Calculated properties

* Sc₂TiO₅ in Pnma: HSE06 calculated electronic band gap 4.87 eV
* Sr₂Ag₂RuO₆ in C2/m: HSE06 calculated electronic band gap 0.54 eV
* Cs₂RbKCd₄Sb₄ in C2/m: r2SCAN calculated electronic band gap 0.43 eV
* Ti₉Zn₃CN₂ in P3̄m1: HSE06 calculated electronic band gap 0.00 eV
* CaMgZn₂Al in I4̄m2, +0.75% (001) biaxial strain: HSE06 calculated electronic band gap 0.00 eV
* Rb2KZrSeClF4 in P4mm: HSE06 calculated electronic band gap 4.85 eV
* Na₃Ag₃As₂ in R3̄m, +2.4% [11̄00] uniaxial strain: PBEsol calculated electronic band gap 0.15 eV
* Nb3Mo2Co in P4/mmm: HSE06 calculated electronic band gap 0.00 eV
* BaLaAlO4 in I4mm: MS-PBEl calculated electronic band gap 3.08 eV
* Cd0.938Pb0.062S in P63mc, random alloy: HSE06 calculated electronic band gap 1.89 eV
* Hg2GeSnBi4 in I-4: HSE06 calculated electronic band gap 0.00 eV
* RbKPdBr₄ in Pmmm, under 1.5 GPa pressure: HSE06 calculated electronic band gap 2.59 eV
* MgO2 in Pa-3, -2% biaxial strain in the (001) plane: r2SCAN calculated electronic band gap 4.60 eV; vs lab value: MgO2 (Pa-3): optical gap = 4.41 eV (nanostructure, UV-Vis absorption)
* Ti2NbCN2 in I4mm, (110) surface, 8.6 Å film: HSE12+SOC calculated electronic band gap 0.00 eV
* MgFe₁₁O₁₈ in P1: r2SCAN+U calculated electronic band gap 0.14 eV
* LaRuZn in P6̄2m, (101̄0) facet, 18.0 Å thick film: HSE06 calculated electronic band gap 0.00 eV
* HfNi₅ in Cmmm, -3% (100) biaxial strain: PBEsol calculated electronic band gap 0.00 eV
* Mg₃Pt₂Al in Fd3̄m: r2SCAN calculated electronic band gap 0.00 eV
* ScMnAsO in P4/nmm: HISS calculated electronic band gap 0.00 eV
* Mg₂ZrMnN₄ in P2/m: HSE06 calculated electronic band gap 0.73 eV
* PS in Pbcn: HSE06 calculated electronic band gap 2.04 eV
* Al₂CS in I4̄2d, start: r²SCAN: GW (G0W0 from r2SCAN) calculated electronic band gap 2.97 eV
* CaO2 in Immm: DD-RSH-CAM calculated electronic band gap 6.65 eV
* MgCl2·H2O in Pnma: HSE06 calculated electronic band gap 7.07 eV
* Cs₃Au₂I in P4/mmm: N12-SX calculated electronic band gap 2.07 eV
* lithium hafnate in Cmmm: SCAN0 calculated electronic band gap 6.69 eV
* CsBiGeS₄ in P2₁/c, lattice parameters and atomic positions from r2SCAN+rVV10: G0W0 from PBE calculated electronic band gap 2.77 eV; vs lab value: CsBiGeS4 (monoclinic): band gap = 2.28 eV
* Ti₂VSi₆ in C222, (001) facet, 6.5 Å thick film: r2SCAN calculated electronic band gap 0.00 eV
* SbO₂F in Pnna: HSE06 calculated electronic band gap 3.52 eV
* Ag₂AuZn₃ in R3̄m: PBEsol calculated electronic band gap 0.00 eV
* SrCa2O2(O2) in P4/nmm: r2SCAN calculated electronic band gap 3.46 eV
* YMo₄N₅ in P4/mmm: r2SCAN calculated electronic band gap 0.00 eV